First-principles data

compound; space group; system; functional; remark; result; lab value
NaHg2O2I; #180; electrons in the conduction band; r²SCAN + spin-orbit coupling; -; "S (600 K, doping 1e+18 cm⁻³) -493 μV/K; S (600 K, doping 1e+19 cm⁻³) -298 μV/K; S (600 K, doping 1e+20 cm⁻³) -125 μV/K"; -
CsYCuCl5; C2/c; -; r²SCAN+rVV10 shifted to the HSE06 gap; -; "long-wavelength refractive index 1.73; optical permittivity ε_opt 3.01; RI at 589 nm 1.77; birefringence Δn at long wavelengths 0.048; birefringence value (Δn) at λ = 589 nm 0.059; Abbe number (ν_d) 28"; -
InSbTe3; #62; free-standing 2D crystal, 1-layer; r²SCAN+rVV10+SOC; -; surface ionisation energy 5.0 eV; -
Ti9Mn9Al2; P42/m; -; DFT-PBEsol; -; "largest local moment 1.06 Bohr magnetons; J_s 0.27 T; absolute value of the spin polarization at E_F 52 %; lowest energy among non-FM spin configurations, referenced to FM 8 meV per magnetic atom"; -
AlN1−xSbx (x = 0.067); #186; random substitutional alloy; DFT-r2SCAN; -; "E_mix 195.5 meV/atom; regular solution parameter Ω 6.284 eV per shared site; density 3.56 g cm⁻³; relative volume deviation from Vegard's law -0.5 %"; -
tetragonal indium(II) telluride; #140; Al_In defect (4-fold site), substitution level 1/16; vdW-DF-C09; -; theoretical ε(lowest unoccupied) − ε(highest occupied) 0.000 eV; -
Sc-Ni-Cd compound ScNi4Cd; #216; -; DFT-PBEsol; -; ΔE_f -0.4 eV per atom; -
tantalum iridium antimonide Ta4Ir5Sb5; #82; 300 K; DFT-r2SCAN; -; "lattice thermal conductivity κ_L of an individual 100 nm crystallite along the a axis 6.0 W/mK; κ_L along b in a single 100 nm grain 6.0 W/mK; lattice contribution to the thermal conductivity along c within one grain of size 100 nm 6.5 W/mK"; -
neodymium oxyselenide; #164; 600 K; DFT-r2SCAN; -; "frequency ω at which the normalized cumulative κ_L of 100 nm grains reaches 50% 85 cm⁻¹; frequency ω at which the normalized cumulative κ_L of 100 nm grains reaches 90% 138 cm⁻¹"; -
lanthanum tin phosphide La4Sn2P; #12; -; DFT-r2SCAN; -; "La-5d N(E_F) per eV per La atom 0.90; La-4f N(E_F) per eV per La atom 0.068; Sn-5s N(E_F) per eV per Sn atom 0.013; Sn-5p N(E_F) per eV per Sn atom 0.18; P-3p N(E_F) per eV per P atom 0.096"; -
NbSeI; R3m; -; r²SCAN+rVV10; -; "distance to the convex hull 0.0 meV/atom; cohesion energy 4.56 eV per atom; density 6.24 g cm⁻³; energy of formation including the spin-orbit interaction -0.904 eV per atom"; -
InAsS4; #82; -; r²SCAN+rVV10 shifted to the HSE06 gap; -; "long-wavelength refractive index 2.39; optical permittivity ε_opt 5.70; RI at 589 nm 2.53; birefringence Δn at long wavelengths 0.062; birefringence value (Δn) at λ = 589 nm 0.054; Abbe number (ν_d) 13"; -
C49 hafnium disilicide; -; -; Eliashberg theory (on r²SCAN's linear response, with PBEsol's spin-orbit correction); -; "Sommerfeld coefficient γ (r2SCAN, SOC-corrected where applicable) 1.95 mJ/(mol K²); T_c (anisotropic Eliashberg, r2SCAN, any SOC correction included) 0.0 K; dimensionless e-ph coupling constant 0.26; isotropic Eliashberg T_c 0.0 K; product λ⟨ω²⟩ of EPC constant and mean square phonon frequency in r2SCAN, with any SOC correction 232 meV²; r2SCAN logarithmically averaged phonon energy ħω_log, with the spin-orbit coupling correction if any 23.7 meV"; -
zinc blende beryllium monosulfide; #216; -; DFT-HSE06; -; theoretical E_g (direct) 6.818 eV; -
Ca-La-Pd-Cu compound CaLaPd2Cu2; #164; -; DFT-r2SCAN; -; "absolute value of the nuclear quadrupole coupling constant of lanthanum 20.0 MHz; maximum lanthanum nuclear quadrupole resonance (NQR) frequency 4.30 MHz; EFG tensor eigenvalue V_zz for Pd 6.54 ×10²¹ V/m²; η_Q(Pd) 0.00; absolute value of the nuclear quadrupole coupling constant of palladium 104 MHz; maximum palladium nuclear quadrupole resonance (NQR) frequency 31.3 MHz"; -
Ta-Cu-Al compound TaCu6Al5; #65; -; DFT-HSE06; -; density of states within about 0.4 eV of the Fermi energy 0.295 states/eV per atom; -
KHgBC3N3Cl; #14; -; DFT-r2SCAN; -; "EFG tensor eigenvalue V_zz for Cl 16.1 ×10²¹ V/m²; η_Q(Cl) 0.13; absolute value of the nuclear quadrupole coupling constant of chlorine 31.8 MHz; maximum chlorine nuclear quadrupole resonance (NQR) frequency 16.0 MHz"; -
yttrium oxide fluoride; #62; V_Y defect, in the growth regime where the defect forms most readily; r²SCAN with HSE06 band edges; further charges may be stable; "formation energy in the +3 charge state with the Fermi level at the valence band maximum 3.31 eV; formation energy in the +2 charge state with the Fermi level at the valence band maximum 3.40 eV; formation energy in the +1 charge state with the Fermi level at the valence band maximum 4.65 eV; formation energy in the 0 charge state with the Fermi level at the valence band maximum 5.96 eV; formation energy in the -1 charge state with the Fermi level at the valence band maximum 7.83 eV; formation energy in the -2 charge state with the Fermi level at the valence band maximum 9.55 eV"; -
CoRh2Te4; -; (001) film, about 12 Å thick (on the ordered crystal's own axes); DFT-PBEsol; -; "unit-cell edge length a 3.949 Å; lattice parameter b 12.46 Å; avg. NN distance r_NN 2.544 Å; vertical height h between the lowest and highest atoms 10.64 Å"; -
BaZr4Se8; R-3m; -; r²SCAN+rVV10; -; "number of 5p electrons per barium atom in filled states 6.0; centroid of the occupied Ba 5p PDOS (E_F = 0) -14.14 eV; number of 4d electrons per zirconium atom in filled states 2.8; number of 4p electrons per selenium atom in filled states 4.6; centroid of the occupied Se 4p PDOS (E_F = 0) -3.66 eV"; -
K2PdPo2; #71; -; r²SCAN+rVV10; -; "number of 3p electrons per potassium atom in filled states 6.0; potassium 3p band centre (filled states only, valence band top at zero) -14.64 eV; number of 4d electrons per palladium atom in filled states 9.2; palladium 4d band centre (filled states only, valence band top at zero) -2.50 eV; number of 6p electrons per polonium atom in filled states 4.7; polonium 6p band centre (filled states only, valence band top at zero) -2.15 eV"; -
strontium iridium tantalum oxide Sr2IrTaO6; #12; -; r²SCAN + spin-orbit coupling; -; "ratio of electrical conductivity to relaxation time along the highest-conductivity axis at 900 K without doping 0.00079 ×10¹⁸ per Ω m s; second-largest principal value of intrinsic σ/τ at 900 K 0.00041 ×10¹⁸ per Ω m s; undoped electrical conductivity over relaxation time along the third principal axis at 900 K 0.00040 ×10¹⁸ per Ω m s"; -
Sr-Ca-Mg compound SrCaMg; #129; -; DFT-r2SCAN; -; "plasma frequency 3.54 eV; rms Fermi velocity ⟨v_F²⟩^(1/2) 4.34 ×10⁵ m/s; figure of merit ρ_0λ 18.1 ×10⁻¹⁶ Ω m²; lowest free-carrier plasma energy 2.68 eV; Drude plasma energy (maximum over directions) 3.90 eV; figure of merit ρλ along the optimal transport axis 15.1 ×10⁻¹⁶ Ω m²"; -
barium praseodymium ruthenium oxide Ba2PrRuO6; #12; -; r²SCAN shifted to the HSE06 gap; 4f levels left out; "theoretical blueshift of the absorption onset from the bandgap 0.64 eV; threshold energy for direct absorption of 10 per micrometer 3.07 eV; direct optical absorption coefficient α at λ = 589 nm 0.00 per μm; photovoltaic efficiency limit of a 0.5 μm film from direct optical transitions 5.0 %"; -
strontium yttrium chromium oxide Sr3YCr2O8; #1; -; r²SCAN+U; -; ΔE to next VB (same spin) 0.17 eV; -
beryllium zinc tin antimonide BeZnSn2Sb4; #82; -; DFT-HSE06; -; theoretical smallest valence-to-conduction band separation at the same k-point 0.87 eV; -
dysprosium gallium sulfide Dy3GaS6; #36; -; DFT-r2SCAN; -; "shear modulus G 33.7 GPa; elastic modulus (E) 87.4 GPa; ν 0.30; density 5.47 g cm⁻³; inverse volume compressibility 71.0 GPa; universal anisotropy index A^U 0.45"; density = 5.58 g/cm³ (orthorhombic, X-ray density)
15R-carborundum; -; uniaxial strain ∥ [11-20]: +0.8%; Tersoff (force field); -; volume 10 Å³/atom; unstrained SiC (P3m1): volume = 10.34 Å³/atom (diffraction)
La-Rh-Al compound La2Rh2Al; #64; -; DFT-r2SCAN; -; "unscreened Drude plasma energy 3.18 eV; minimum unscreened plasma energy over polarizations 3.01 eV; lowest plasmon energy 11.94 eV; solar absorptance of an opaque sample 44 %; luminous transmittance of a 10 nm thick film 24 %; energy width ΔE of the hyperbolic window 0.00 eV"; -
KBa2MnCl8; P-1; -; r²SCAN+U+rVV10; -; "distance to the convex hull 66 meV/atom; density 3.25 g cm⁻³"; -
tin niobium oxide Sn2Nb2O7; #7; -; DFT-r2SCAN; -; volume 14 Å³/atom; -
LaCuGeN; P4/nmm; -; DFT-r2SCAN; -; "Im ε_inter at ħω = 3 eV 8.2; Im ε_inter at ħω = 5 eV 8.2"; -